{"compound": "ScSbSe", "space_group": "P4/nmm", "method": "r2SCAN meta-GGA", "DOS at the Fermi level [per eV per atom]": 0.40}
{"compound": "BaSiF₆", "space_group": "R3̄m", "system": "hole transport", "method": "HSE06+SOC", "thermoelectric power (TEP) at 900 K with doping of 1e+18 per cubic centimetre [uV/K]": 791, "thermoelectric power (TEP) at 900 K with doping of 1e+19 per cubic centimetre [uV/K]": 592, "thermoelectric power (TEP) at 900 K with doping of 1e+20 per cubic centimetre [uV/K]": 395, "thermoelectric power (TEP) at 900 K with doping of 1e+21 per cubic centimetre [uV/K]": 201}
{"compound": "Ti₅MoCo₄", "space_group": "P4/mmm", "system": "+1.5% biaxial strain parallel to (110)", "method": "rMS-RPBEl", "computed band gap [eV]": 0.00}
{"compound": "Fe12O13", "space_group": "P1", "method": "r2SCAN+U", "net magnetic moment μ [μB/atom]": 0.00}
{"compound": "Co₂(SeO₃)F₂", "space_group": "Pnma", "system": "temperature: 300 K", "method": "r2SCAN+U", "lattice thermal conductivity (kL) [W/m-K]": 5.1, "isotopically pure lattice thermal conductivity [W/m-K]": 5.1, "κL at 100 nm grain size [W/m-K]": 3.6, "lattice thermal diffusivity (D_lat) [mm²/s]": 1.9, "isochoric heat capacity per unit volume [MJ/(m³ K)]": 2.73, "anharmonic phonon linewidth as a percentage of phonon frequency (weighted by heat capacity)": 2.1}
{"compound": "Co₄Al₃Si", "space_group": "P4/mmm", "method": "DFT (PBEsol)", "ρ_calc [g/cm³]": 6.481, "mean nearest-neighbour distance [Å]": 2.405, "cell parameter a [Å]": 2.794, "c-axis length [Å]": 11.31, "avg. NN distance at the Si site (8 neighbors) [Å]": 2.362}
{"compound": "Y₆SeO₁₂", "space_group": "R3̄", "system": "substitutional Cl impurity at the O site (Cl(O)), site (0.04, 0.18, 0.89), multiplicity 18, Wyckoff letter f", "method": "r2SCAN with HSE06 band edges", "(-1/+1) level relative to the valence band maximum [eV]": 2.19, "(-1/+1) level's depth below the conduction band minimum [eV]": 1.73}
{"compound": "Hf₃TiPt₆", "space_group": "Amm2", "system": "+0.5% biaxial strain parallel to (001)", "method": "PET-OMat-S (machine-learned potential)", "strain-induced change in total energy [meV atom⁻¹]": 0.883, "average of the two in-plane principal stresses (tension taken as positive) [GPa]": 1.615}
{"compound": "Y₆RuPd₅", "space_group": "Cmmm", "method": "r2SCAN meta-GGA", "L*": 75, "colour parameter a*": 2, "CIELAB b* (+ yellow, − blue)": 7, "CIE 1976 a,b chroma": 7}
{"compound": "MgAu(SeO3)2", "space_group": "C2/m", "method": "r2SCAN meta-GGA", "mh* along b [m_e]": 3.6, "hole eff. mass (c direction) [m_e]": 6.5, "hole effective mass perpendicular to the bc plane [m_e]": 48}
{"compound": "Li2Au2SnPbO4", "space_group": "C2", "method": "DFT (PBEsol)", "hole conductivity effective mass (directional harmonic mean) [m_e]": 0.442}
{"compound": "YTiAu₄", "space_group": "P4/mmm", "method": "r2SCAN meta-GGA", "resistivity × MFP, worst axis [×10⁻¹⁶ Ω m²]": 53.8}
{"compound": "C₆H₁₆N₂O₁₀Te₂V₂", "space_group": "P1̄", "system": "hole transport", "method": "HSE06+SOC", "thermoelectric power (TEP) at 900 K with doping of 1e+18 per cubic centimetre [uV/K]": 716, "thermoelectric power (TEP) at 900 K with doping of 1e+19 per cubic centimetre [uV/K]": 517, "thermoelectric power (TEP) at 900 K with doping of 1e+20 per cubic centimetre [uV/K]": 319, "thermoelectric power (TEP) at 900 K with doping of 1e+21 per cubic centimetre [uV/K]": 121}
{"compound": "Pt(100)/Ti₃SiC₂(101̄2) interface, coincidence cell 3", "method": "r2SCAN+rVV10", "ideal work of separation [J/m^2]": 4.64, "shortest interatomic distance across the interface [Å]": 1.98, "contact potential [eV]": 1.22}
{"compound": "KZn₄As₃", "space_group": "R3̄m", "method": "r2SCAN shifted to the HSE06 gap", "refractive index at 589 nm (E ⊥ c)": 4.23, "refractive index for 589 nm light polarised parallel to the c-axis": 3.85}
{"compound": "Te", "space_group": "P3121", "system": "+4.5% shear strain between [0001] and [1-100]", "method": "vdW-DF3-opt1", "remark": "doubtful: it relaxed to a cell whose proportions differ from the given one's by over 8%; without LO-TO splitting", "highest phonon wavenumber at q = 0 (without LO–TO splitting) [cm^-1]": 129, "experimental value": "unstrained Te (P3221): highest zone-centre phonon 141 cm⁻¹ (Raman at room temperature)"}